{"formula": "(100) Ti3PtGa2 surface", "sg": "No. 123", "case": "terminated by a half-occupied layer of PtGa2 over 3 Ti", "xc": "DFT (r2SCAN)", "mean in-plane tensile surface stress [N/m]": 2.1}
{"formula": "HfCoRhZn", "sg": "F-43m", "xc": "DFT (r2SCAN)", "remark": "metallic, and in good metals electrons carry most of the heat", "B/G": 2.52, "longitudinal sound velocity [km s⁻¹]": 4.66, "shear wave velocity [km s⁻¹]": 2.38, "mean sound velocity v_m [km s⁻¹]": 2.66, "T_Debye [K]": 326, "minimum lattice thermal conductivity κ_min [W m-1 K-1]": 0.88}
{"formula": "Ca2MgBiAs", "sg": "No. 36", "xc": "OFR2", "calculated energy band gap [eV]": 0.7}
{"formula": "Na2CrSe3", "sg": "No. 12", "xc": "DFT (r2SCAN)", "local magnetic moment on Cr [μ_B]": 2.78}
{"formula": "Zr3Si", "sg": "P42/n", "xc": "DFT (r2SCAN)", "minimum anti-site pair energy [eV]": 2.98}
{"formula": "SnGe5P6", "sg": "No. 8", "case": "under 3 GPa", "xc": "rVV10", "mean atomic volume [Å³ per atom]": 22}
{"formula": "CrInSe3", "sg": "Cmc21", "xc": "r²SCAN+rVV10", "conduction-band effective mass [m_0]": 0.80}
{"formula": "C4H12Cl2PtS2", "sg": "P21/c", "case": "at 1.5 GPa", "xc": "HSE06+D3", "lattice constant a [Å]": 8.079, "unit-cell edge length b [Å]": 5.811, "lattice parameter c [Å]": 10.83, "mass per unit volume [g/cm^3]": 2.923, "mean distance to the closest neighbouring atom [Å]": 1.325, "shortest bond length from C to its first coordination sphere [Å]": 1.085, "experiment": "C4H12Cl2PtS2 (P21/c): a = 8.486 Å (295 K, synchrotron powder diffraction, on the paper's own axes)"}